First-principles data

Q: What does HSE06 give for Ga₃Sn₅F₁₉ [I4cm, No. 108]?
A: The calculated bandgap energy is 5.08 eV.

Q: What does evGW0@r2SCAN give for Pb₃Ga₂O₆ [I4/mmm, No. 139]?
A: The calculated bandgap energy is 2.16 eV.

Task: estimate the r²SCAN result for Cs₂TlNiBr₃Cl₃ [I4/mmm, No. 139].
Answer: calculated bandgap energy 0.41 eV

Q: What does r²SCAN give for Cu₂Ag₂AuZn₂ [C2/m, No. 12]?
A: The calculated bandgap energy is 0.00 eV.

Task: estimate the HSE06 result for Mg2TiO4 [Imma] (at 4 GPa).
Answer: calculated bandgap energy 5.20 eV

Q: What does HSE06 give for Ni₂Ge₃O₈ [C2/m, No. 12]?
A: The calculated bandgap energy is 4.19 eV.

Task: estimate the PBEsol result for AlBN2 [R3m] (at 3 GPa).
Answer: calculated bandgap energy 2.99 eV

Q: What does r2SCAN+rVV10 give for orthorhombic HCl?
A: The calculated bandgap energy is 6.35 eV.

Q: What does HSE06 give for FeH2C8O8F12 [P-1]?
A: The calculated bandgap energy is 3.91 eV.

Task: estimate the HSE06 result for MnIn2Te3Se [Pmm2].
Answer: calculated bandgap energy 1.62 eV

Q: What does r2SCAN+U give for Rb₃NpF₈ [I4/mmm, No. 139]?
A: The calculated bandgap energy is 1.62 eV.

Q: What does HSE06 give for YbO [Fm3̄m, No. 225]?
A: The calculated bandgap energy is 0.63 eV.
In the lab, YbO (Fm-3m) shows a band gap of 0.25 eV (film, optical absorption).